{"formula": "Li2NiO3", "sg": "Immm", "xc": "r²SCAN", "mass density [g/cm³]": 4.26, "signed distance to the hull of all other phases (positive above) [meV/atom]": 110, "cohesion energy [eV atom⁻¹]": 4.28, "density of states at the Fermi level [per eV per atom]": 0.13}
{"formula": "rhombohedral PbPdF6", "sg": "R-3, no. 148", "xc": "PBEsol", "mass density [g/cm³]": 6.84}
{"formula": "cubic La3Sb", "sg": "Pm-3n, no. 223", "xc": "r2SCAN+rVV10", "mass density [g/cm³]": 6.92, "cohesion energy [eV atom⁻¹]": 4.48, "density of states at the Fermi level [per eV per atom]": 0.94}
{"formula": "NaTl-type LiZn", "case": "Pb at the Zn position (Pb_Zn), 1 of 16 replaced", "xc": "PBEsol", "electronic DOS in a window of about ±0.4 eV centered on the Fermi energy [states/eV per atom]": 0.301}
{"formula": "3R-TaS2", "sg": "R3m", "case": "sheet, 2 layers", "xc": "LDA", "cleavage energy [J/m^2]": 0.25}
{"formula": "monoclinic Ni4BeB4", "sg": "C2/c, no. 15", "xc": "a learned potential, quasi-harmonic to first order, on a structure that the potential relaxed and DFT didn't", "MLIP-predicted CLTE at T = 300 K, averaged over the three axes [10⁻⁶/K]": 9.4, "average linear CTE (300–1000 K, MLIP) [10⁻⁶/K]": 11.2, "mean Grüneisen constant at 300 K using a machine-learned force field": 1.67, "(∂P/∂T)_V at 300 K from a machine-learned interatomic potential [MPa/K]": 6.50}
{"formula": "zinc-blende strontium oxide", "sg": "F-43m, no. 216", "experiment": "SrO (Fm-3m): formation enthalpy = -592 kJ/mol (298 K, Kubaschewski thermochemical tables)", "xc": "HSE06", "formation energy from the elements [eV atom⁻¹]": -2.59}
{"formula": "antifluorite Li2Se", "sg": "Fm-3m", "case": "+2% uniaxial strain along [111], other dimensions held", "xc": "GW (G₀W₀@PBE)", "theoretical band gap [eV]": 4.40}
{"formula": "tetragonal Ba2ZnF6", "sg": "I4/mmm, no. 139", "xc": "r2SCAN+U, scaled to measurement", "Mn²⁺ emission energy (r2SCAN+U) [eV]": 1.92}
{"formula": "cubic Na2Hg2S3", "sg": "I213, no. 199", "xc": "r2SCAN+rVV10", "net spin moment [Bohr magnetons per atom]": 0.00}
{"formula": "tetragonal MoGeSi", "sg": "I4mm, no. 107", "xc": "revPBE", "electronic DOS in a window of about ±0.2 eV centered on the Fermi energy [states/eV per atom]": 0.115}
{"formula": "triclinic Cs4LiSiO4", "sg": "P-1, no. 2", "xc": "PBE", "mass density [g/cm³]": 2.57, "cohesion energy [eV atom⁻¹]": 4.01, "density of states at the Fermi level [per eV per atom]": 0.20}